{"formula": "Cr4GaC2P", "sg": "P-6m2", "xc": "r²SCAN", "Cr–C nearest-neighbor distance [Å]": 2.00, "Cr–P nearest-neighbor distance [Å]": 2.41, "Cr–Ga nearest-neighbor distance [Å]": 2.71}
{"formula": "Cu4SnSiS6", "sg": "Cm, #8", "xc": "GGA-PBEsol", "aggregate shear-wave velocity VS [km/s]": 2.684, "Debye temperature derived from elastic moduli [K]": 340.2}
{"formula": "RbNiNpSe3", "sg": "P21/m, #11", "xc": "r2SCAN+rVV10", "electric field gradient Vzz at Rb [×10²¹ V/m²]": -2.60, "η of the EFG at Rb": 0.33, "size of the Rb NMR quadrupolar coupling CQ [MHz]": 8.38, "highest zero-field quadrupole resonance frequency of the Rb nuclei [MHz]": 4.26, "electric field gradient Vzz at Ni [×10²¹ V/m²]": 3.91, "η of the EFG at Ni": 0.84}
{"formula": "HfNbC2", "sg": "P-6m2, #187", "xc": "LDA", "atomic volume [Å³/atom]": 13.4}
{"formula": "NaNiIO6", "sg": "P312, #149", "xc": "r²SCAN", "vibrational free energy F_vib at T = 50 K [meV per atom]": 76, "vibrational free energy F_vib at T = 100 K [meV per atom]": 75, "vibrational free energy F_vib at T = 200 K [meV per atom]": 68, "vibrational free energy F_vib at T = 298 K [meV per atom]": 54, "vibrational free energy F_vib at T = 600 K [meV per atom]": -22, "vibrational free energy F_vib at T = 1000 K [meV per atom]": -178}
{"formula": "LiSr2SiO4F", "sg": "P21/m, #11", "xc": "r²SCAN", "ratio of bulk to shear moduli (K/G)": 1.67, "speed of sound (longitudinal) [km/s]": 6.09, "transverse speed of sound [km/s]": 3.51, "average sound velocity [km/s]": 3.90, "Debye temperature TD [K]": 499, "theoretical minimum κL [W m⁻¹ K⁻¹]": 1.3}
{"formula": "Fe2B", "sg": "Fddd", "xc": "r²SCAN", "remark": "metallic, and in good metals electrons carry most of the heat", "ratio of bulk to shear moduli (K/G)": 1.75, "speed of sound (longitudinal) [km/s]": 7.48, "transverse speed of sound [km/s]": 4.26, "average sound velocity [km/s]": 4.73, "Debye temperature TD [K]": 673, "theoretical minimum κL [W m⁻¹ K⁻¹]": 2.0, "measured": "Fe2B (I4/mcm): Debye temperature = 620 K (polycrystal, 92.5% dense, from elastic constants, sing-around sound velocities)"}
{"formula": "HfNiGe", "sg": "Pnma, #62", "xc": "GGA-PBEsol", "bulk modulus B [GPa]": 175}
{"formula": "TiCrCo", "sg": "Imma", "xc": "r2SCAN+SOC", "orbital contribution to the Cr magnetic moment with spins oriented along the c axis [μ_B]": -0.013, "orbital contribution to the Co magnetic moment with spins oriented along the c axis [μ_B]": 0.038}
{"formula": "amorphous O60Y40", "case": "Zr substituting for Y (ZrY), mean over sites", "xc": "r²SCAN", "remark": "the same calculation in HSE06 failed its lab check; a learned potential made the glass", "(0/+) CTL above the VBM [eV]": 3.90, "(−/0) CTL above the VBM [eV]": 3.96, "(−/+) CTL above the VBM [eV]": 3.93}
{"formula": "Li2VBr4", "sg": "Cmmm, #65", "xc": "r2SCAN+U", "electron density-of-states effective mass [m₀]": 4.0, "Nc at 300 K [per cm³]": 2e+20, "E(next same-spin CB) − E(lowest CB) [eV]": 0.13, "effective hole mass [m₀]": 7.6, "m*_DOS,h [m₀]": 12, "effective DOS Nv (T = 300 K) [per cm³]": 1.1e+21}
{"formula": "La2TiRh3As4", "sg": "P-4m2, #115", "xc": "r²SCAN", "interband ε2 averaged over 800–2500 nm": 25}